Crystal & Symmetry & Method & Remark & Bulk modulus [GPa] & measured \\
\hline
AsMg$_4$N$_6$P & Cm & PET-OMat-S+D3(BJ) (machine-learned potential) & - & 144 & - \\
Ge$_5$Mn$_{12}$ & R32 & r²SCAN & - & 72 & - \\
TaNbV2Ni2 & Amm2 & r²SCAN & - & 216 & - \\
BaCa$_2$LaNi & P4/mmm & r²SCAN & - & 25 & - \\
Mg$_2$O$_8$Ti$_3$ & P6$_3$mc & r2SCAN+rVV10 & - & 156 & - \\
Gd2Hf2O7 & Fd-3m & r²SCAN & - & 182 & - \\
Ge$_7$Pb & R3 & PET-OMat-S (machine-learned potential) & - & 45 & - \\
manganese(II) tungstate & P2$_1$/c & r2SCAN+U & - & 160 & MnWO4 (P2/c): bulk modulus 131 GPa (single crystal, high-pressure single-crystal diffraction of Macavei and Schulz) \\
CoMn$_3$ & I4/mmm & r²SCAN & - & 105 & - \\
Ga$_4$ScZn & Immm & r²SCAN & - & 80 & - \\
YAG (yttrium aluminum garnet) & Ia-3d & HSE06+D3 & - & 196 & bulk modulus 180 GPa \\
AlTi$_4$W$_5$ & P4/mmm & GGA-PBEsol & - & 206 & - \\
Hg$_5$Se$_4$Te & P3m1 & r2SCAN+rVV10 & - & 50 & - \\
AgAsSe & Pnma & r²SCAN & - & 49 & - \\
Nb$_{12}$Sn$_3$Ta & Pmmm & r²SCAN & - & 174 & - \\
hexagonal close-packed technetium & - & r²SCAN & - & 318 & bulk modulus 281 GPa \\
GeMgSr & Pnma & r²SCAN & - & 44 & - \\
AgCdO$_4$V & Pnma & r²SCAN & - & 105 & - \\
Nb$_2$PdTe$_6$ & C2/m & r2SCAN+rVV10 & - & 33 & - \\
KVO2(SO4)·H2O & P212121 & r²SCAN & - & 32 & - \\
Ca$_9$Ge$_3$N$_2$ & P-3m1 & r²SCAN & - & 46 & - \\
PSb$_2$Sn$_4$ & R-3m & r2SCAN+rVV10 & - & 51 & - \\
GePRu$_2$ & P2$_1$/c & r²SCAN & - & 216 & - \\
Mn2Ga3 & P4/m & r²SCAN & - & 90 & - \\
B$_4$Mn$_2$Zr & Imm2 & GGA-PBEsol & doubtful: it relaxed to a cell whose proportions differ from the given one's by over 8% & 223 & - \\
Cl$_8$Cs$_2$Sr$_3$ & C2/m & r2SCAN+rVV10 & - & 15 & - \\
Ba2RhPtN & P4/mmm & r2SCAN+rVV10 & - & 75 & - \\
CaFe$_4$KP$_4$ & P4/mmm & r²SCAN & - & 51 & - \\
Ca$_2$LaNiPt$_8$ & R-3m & r²SCAN & - & 158 & - \\
CoLa$_2$NiO$_6$ & R-3 & r2SCAN+U & - & 176 & - \\
Ag2Cu3 & R-3m & PET-OMat-S (machine-learned potential) & - & 114 & - \\
Mg2WMoN4 & P-6m2 & r²SCAN & - & 272 & - \\